Formula	Space group	System	Theory	Theoretical widest gap near the Fermi level [eV]	Theoretical gap between filled and empty levels [eV]	experiment
Ge<sub>3</sub>N<sub>4</sub>	I-43d, #220	neutral F interstitial, simulation box of 28 atoms	DFT-LDA	1.615	0.000	-
ZnSnO<sub>3</sub>	R32, #155	neutral O-site vacancy (site 1 of 2), simulation box of 40 atoms	HSE06@PBE	2.578	2.578	undoped ZnSnO3 (R-3): optical gap = 3.7 eV (at an unstated temperature, by optical absorption)